Calculated properties

We ran r2SCAN+rVV10 on ordered Cs0.5Na0.5AgTe [P-6m2, #187] and found that its volume per atom is 31 Å³/atom. We ran r2SCAN meta-GGA on GaRhO3 [Pna21] and found that its volume per atom is 10 Å³/atom. When GaBAs2 [P-4m2, #115] ((001)-plane biaxial strain: -1%) is calculated with MS2, the volume per atom is 18 Å³/atom. We ran r2SCAN meta-GGA on ordered Cs1.5K0.5Te [Cmcm, #63] and found that its volume per atom is 55 Å³/atom. We ran r2SCAN meta-GGA on LaGd3Mg2Ni3 [Amm2, #38] and found that its volume per atom is 23 Å³/atom. When ZnGeN2 [Pmc2_1, #26] is calculated with HSE06 hybrid DFT, the volume per atom is 11 Å³/atom. In experiments on ZnGeN2 (Pna21), the volume is 11.40 Å³/atom (diffraction). We ran DFT (PBE) on LaAu2Ge [Cmcm] and found that its volume per atom is 22 Å³/atom. We ran DFT (PBEsol) on rock-salt LiCl and found that its volume per atom is 16 Å³/atom. As measured, it has a volume of 17.00 Å³/atom (diffraction). We ran HSE06 hybrid DFT on K2Sn2BiAs [Pmc2_1, #26] and found that its volume per atom is 35 Å³/atom. We ran DFT-LDA on L12 Pt3Sn [Pm-3m] (at 3 GPa) and found that its volume per atom is 16 Å³/atom. In the lab, Pt3Sn (Pm-3m) at ambient pressure shows a volume of 16.00 Å³/atom (diffraction). When FeNiP4 [P2_1/c, #14] (treated as non-magnetic) is calculated with r2SCAN+rVV10, the volume per atom is 13 Å³/atom. We ran DFT (PBEsol) on HfSnO4 [I4_1md, #109] and found that its volume per atom is 12 Å³/atom. When Ti2CH [P3m1] is calculated with r2SCAN meta-GGA, the volume per atom is 10 Å³/atom. When ordered Sr0.6Ca0.4Si [Cmcm, #63] is calculated with r2SCAN meta-GGA, the volume per atom is 26 Å³/atom. We ran r2SCAN meta-GGA on MgTa2S4 [Imm2, #44] and found that its volume per atom is 18 Å³/atom. We ran r2SCAN+rVV10 on ordered TlI1.5Br0.5 [P4/mmm, #123] and found that its volume per atom is 40 Å³/atom.